{"formula": "Mo₃S₄SeTe", "sg": "Cm", "xc": "vdW-DF", "remark": "doubtful: it includes the strain energy of another functional's geometry", "ΔH_f [eV/atom]": -0.8}
{"formula": "PdSbSe₄", "sg": "C2/m", "xc": "r2SCAN+rVV10", "remark": "metallic, and in good metals electrons carry most of the heat", "K/G": 3.00, "longitudinal speed of sound [km s⁻¹]": 3.00, "transverse speed of sound [km s⁻¹]": 1.44, "average elastic wave velocity v_m [km s⁻¹]": 1.62, "Debye temperature [K]": 168, "κ_ph,min [W m-1 K-1]": 0.40}
{"formula": "3R-moly disulfide", "sg": "R3m", "case": "uniaxial strain ε = -1.5% along [11-20]", "measured": "unstrained MoS2 (P63/mmc): highest zone-centre phonon 470 cm⁻¹ (300 K, infrared reflectivity)", "xc": "rev-vdW-DF2", "remark": "without LO-TO splitting", "ω_max(Γ) [cm^-1]": 459}
{"formula": "CaAl2S4", "sg": "Pnma", "xc": "r2SCAN", "phonon free energy at 50 K [meV/atom]": 47, "phonon free energy at 100 K [meV/atom]": 45, "phonon free energy at 200 K [meV/atom]": 33, "phonon free energy at 298 K [meV/atom]": 12, "phonon free energy at 600 K [meV/atom]": -92, "phonon free energy at 1000 K [meV/atom]": -289}
{"formula": "Ba₂Pd₄AuGa₃", "sg": "P-4m2", "xc": "r2SCAN", "ε_1 at 633 nm": -6.1, "imaginary part of the dielectric function at 633 nm": 13}
{"formula": "CaV3O8", "sg": "C2/m", "xc": "r2SCANh", "atomic volume [Å³ per atom]": 13}
{"formula": "TiO2", "sg": "I41/amd", "case": "Be migration by the interstitial mechanism, anatase, charge +2", "xc": "r2SCAN", "migration barrier for 3D percolation [eV]": 1.24}
{"formula": "CsLiMgTe2", "sg": "I-4m2", "xc": "GW (G0W0@HSE06)", "calculated energy gap [eV]": 4.1}
{"formula": "YCu4Al2", "sg": "I4/mmm", "xc": "r2SCAN", "length of lattice vector a [Å]": 6.354, "length of lattice vector c [Å]": 5.105, "calculated density [g/cc]": 6.397, "mean NN distance [Å]": 2.508}
{"formula": "PdAu4Sn", "sg": "C2/m", "xc": "r2SCAN", "unscreened free-carrier plasma energy ħω_p [eV]": 5.86, "lowest bare plasma energy over all polarisations [eV]": 5.34, "plasmonic figure of merit −ε′/ε″ at 633 nm": 0.61, "α_s (opaque sample) [%]": 31, "daylight transmission at 10 nm thickness [%]": 28, "spectral width of the hyperbolic regime [eV]": 0.00}
{"formula": "LiBO2", "sg": "I-42d", "xc": "r2SCAN", "remark": "signs depend on the cell's orientation", "second harmonic generation (SHG) coefficient d14 [pm/V]": 0.64}
{"formula": "VOF", "sg": "P21/c", "xc": "r2SCAN+U", "mean V spin moment together with the spin it induces in its surroundings [Bohr magnetons]": 2}
{"formula": "La₂IrAuZn₄", "sg": "Amm2", "xc": "r2SCAN", "ε_1 at 633 nm": -2.0, "imaginary part of the dielectric function at 633 nm": 23}
{"formula": "MnZn₂H₅", "sg": "Imm2", "xc": "r2SCAN", "absolute value of the nuclear quadrupole coupling constant of zinc [MHz]": 28.1, "highest Zn NQR frequency [MHz]": 7.71}
{"formula": "RbBr (100) on a CaMoO₄ (001) substrate", "xc": "r2SCAN+rVV10 with HSE06 band edges", "ΔE_v (RbBr relative to CaMoO₄) [eV]": 1.19, "ΔE_c (RbBr relative to CaMoO₄) [eV]": 1.73}
{"formula": "Na3NpS4", "sg": "P2/c", "xc": "r2SCAN", "energy above the convex hull [meV/atom]": 34, "cohesion energy [eV/atom]": 3.95, "calculated density [g/cc]": 3.98, "ΔE_f with SOC [eV/atom]": -1.537}
{"formula": "Ti₃CuGa₂", "sg": "Cmmm", "xc": "r2SCAN", "elastic stiffness C44 [GPa]": 107, "elastic stiffness C55 [GPa]": 110, "elastic stiffness C66 [GPa]": 82.6}
{"formula": "Y₄Zr₃O₁₂", "sg": "P-1", "case": "fluorine incorporated on the oxygen sublattice, 2i site at (0.31, 0.07, 0.94)", "xc": "r2SCAN with HSE06 band edges", "(1+/0) defect level above the top of the valence band [eV]": 4.97, "(1+/0) defect level below the bottom of the conduction band [eV]": 0.85, "(0/1-) defect level above the top of the valence band [eV]": 5.03, "(0/1-) defect level below the bottom of the conduction band [eV]": 0.80}
{"formula": "UB₄O₈", "sg": "C2/c", "xc": "r2SCAN+U", "O 2p PDOS per atom integrated over occupied states": 4.8, "DOS-weighted average of E − E_VBM over occupied O 2p states [eV]": -4.96}
{"formula": "Pd₅Ge₂", "sg": "C2/c", "xc": "r2SCAN", "σ_abs/V for a small spherical nanoparticle in water at λ = 400–700 nm [μm²/μm³]": 17, "σ_abs/V for a small spherical nanoparticle in water at λ = 700–1350 nm [μm²/μm³]": 5.2}
{"formula": "P₂Se₇", "sg": "P2₁/c", "xc": "r2SCAN+rVV10", "average QTAIM charge of P [e]": 0.48, "average QTAIM charge of Se [e]": -0.14}
{"formula": "LaNb₃S₆", "sg": "P6₃22", "case": "temperature: 900, bands: hse06, carriers: holes, doping: 19", "xc": "AMSET without the carriers' screening of phonons (r2SCAN's bands fitted to HSE06's, with spin-orbit coupling)", "μ_h (AMSET, 900 K) [cm² V⁻¹ s⁻¹]": 17, "second-best-axis μ_p at 900 K computed with AMSET [cm² V⁻¹ s⁻¹]": 23, "POP share of the total hole scattering rate at 900 K (pure crystal) [%]": 97, "1/τ_POP (holes, pure crystal, 900 K) [per ps]": 137.1, "hole mobility at p = 10¹⁹ cm⁻³ and 900 K (AMSET) [cm² V⁻¹ s⁻¹]": 15, "AMSET-predicted p-type electrical conductivity at a carrier density of 10¹⁹ cm⁻³ and T = 900 K [S/cm]": 24}
{"formula": "monoclinic dysprosium sesquioxide", "xc": "r2SCAN", "Frohlich mass (hole) [mₑ]": 2.8, "electron Fröhlich mass [mₑ]": 1.1}
{"formula": "KNbO₃/PbSnO₃ heterostructure grown on LaScO₃(001)", "xc": "a dielectric-dependent hybrid with spin–orbit coupling", "remark": "this method failed a lab check: barrier for electrons", "ΔE_c (PbSnO₃ relative to KNbO₃) [eV]": 0.587}